Computed values

r2SCAN+D3(BJ) gives Te replacing Se (site 2 of 4) in TiHf2TaSe8 (P2/m, monoclinic) (site fraction 1/16) a substitutional energy of 0.70 eV.
HSE06 gives ordered Ba0.5Ca0.5Ag2 (Pmmm, orthorhombic) ((1+1) SL) a calculated VBM–CBM gap of 0.00 eV.
r2SCAN+rVV10 gives Tl2Cu2Hf3Se8 (C2/m) an average QTAIM atomic volume of Tl of 27.7 Å3, an average QTAIM atomic volume of Cu of 13.3 Å3, an average QTAIM atomic volume of Hf of 13.1 Å3 and an average QTAIM atomic volume of Se of 29.8 Å3.
r2SCAN predicts that melt-quenched amorphous HfO2-Ta2O5 (29 mol% Ta2O5, balance HfO2) (remark: a learned potential made the glass) has a static relative permittivity of 18.6.
vdW-DF-cx predicts that α-As2Te3 has a volume of 27.7 Å³ per atom. Experiment gives As2Te3 (C2/m) a volume of 28.25 Å³/atom (diffraction).
r2SCAN gives a (100) slab of L12 ScAl3 (ScAl-terminated, with 2 Al beneath and, on the other side, terminated by 2 Al, with ScAl beneath) a surface energy averaged over both terminations of 1.44 J/m² and a half the trace of the mean surface stress tensor (tensile positive) of 1.8 N/m.
HSE06 gives Na3AuTe2Br12 (P-1, triclinic) a calculated VBM–CBM gap of 2.66 eV.
r2SCAN+rVV10 with HSE06 band edges predicts that P4132 Mo3Al2C(110) on a F-43m CdS(110) substrate (remark: this method failed a lab check: a barrier's change between two metals on one substrate) has an n-type Schottky barrier of -0.05 eV and a p-type Schottky barrier of 2.16 eV.
HSE06 predicts that Rh5PtNi4 (P3m1, trigonal) (-1.2% [0001] uniaxial strain) (remark: doubtful) has a volume of 13.2 Å³ per atom.
r2SCAN+SOC gives Ba3LaInW2O12 (R3m, rhombohedral) a VB spin splitting of 0.00 meV and a spin-orbit-induced spin splitting in the conduction band of 7 meV.
r2SCAN gives Sc6Co5Zn (Immm, orthorhombic) a dNN(Sc–Co) of 2.70 Å and a dNN(Sc–Zn) of 2.82 Å.
r2SCAN gives a (10-10) slab of Ni3InSn2 (P6/mmm, hexagonal) (ISPIN = 1) a surface energy σ of 1.23 J/m².
r2SCAN predicts that Am2O2Cl (P-3m1, trigonal) has an intensity reflection coefficient at 450 nm of 17 %, an intensity reflection coefficient at 550 nm of 16 %, an intensity reflection coefficient at 633 nm of 15 % and an intensity reflection coefficient at 650 nm of 15 %.
GW (G₀W₀@HSE06) predicts that Tl3TeBr (C2/m) (+1.5% biaxial strain in the (100) plane) has a calculated direct band gap of 1.338 eV.
r2SCAN predicts that CrNi8Ir2 (C2/m) has a Cr 3d PDOS at EF (states/eV/Cr atom) of 0.87, a Ni 3d PDOS at EF (states/eV/Ni atom) of 1.10 and an Ir 5d PDOS at EF (states/eV/Ir atom) of 0.81.
r2SCAN gives MoCr (Imma, orthorhombic) a σ_abs/V for a small spherical nanoparticle in water at λ = 400–700 nm of 7.6 μm²/μm³ and a σ_abs/V for a small spherical nanoparticle in water at λ = 700–1350 nm of 2.3 μm²/μm³.
LDA predicts that Zr8Rh2FeNi (P4212) (2 + 2 superlattice) (remark: doubtful: it includes the strain energy of another functional's geometry) has a formation energy from the elements of -0.40 eV atom⁻¹.
r2SCAN gives Ba2Pd3AuGe4 (P-4m2, tetragonal) a calculated VBM–CBM gap of 0.00 eV.
r2SCAN+SOC gives ordered Ge0.5Si0.5 (Pmma, orthorhombic) a r2SCAN band gap with spin-orbit coupling of 0.53 eV. Experiment gives Ge0.5Si0.5 (alloy, amorphous) an optical gap of 1.43 eV (film, hydrogenated a-Si,Ge:H, about 50 at.% Ge, magnetron sputtered, Tauc plot).
r2SCAN predicts that Mg8Mn (I4/mmm, tetragonal) has a CIELAB lightness L* of 94, an a* (CIELAB colour) of 0.00, a b* (CIELAB color) of -1 and a chroma C* of 1.
r2SCAN shifted to the HSE06 gap predicts that Cu3PSe4 (I-42m, tetragonal) has a calculated blueshift of the absorption onset from the bandgap of 0.08 eV, a direct absorption onset at α = 10 μm⁻¹ of 1.57 eV, an α_dir(589 nm) of 32 per μm and a η_max of an ideal 0.5 μm thick solar cell (direct transitions only) of 28.3 %.
r2SCAN+rVV10 with HSE06 band edges predicts that R-3m PtCoO2(0001) on Fm-3m AgCl(111) (remark: this method failed a lab check: a barrier's change between two metals on one substrate) has an n-type Schottky barrier of 0.30 eV and a p-type Schottky barrier of 2.06 eV.
r2SCAN+rVV10 predicts that an I41/amd ZrSiO4(110)/R-3m LiRhO2(10-14) junction has an ideal work of separation of 1.04 J/m², a shortest nearest-neighbour distance across the interface of 2.02 Å and an interface dipole (ID) of 0.83 eV.
sX-LDA gives AgCuCdSnSeS3 (P1, triclinic) a calculated VBM–CBM gap of 0.91 eV.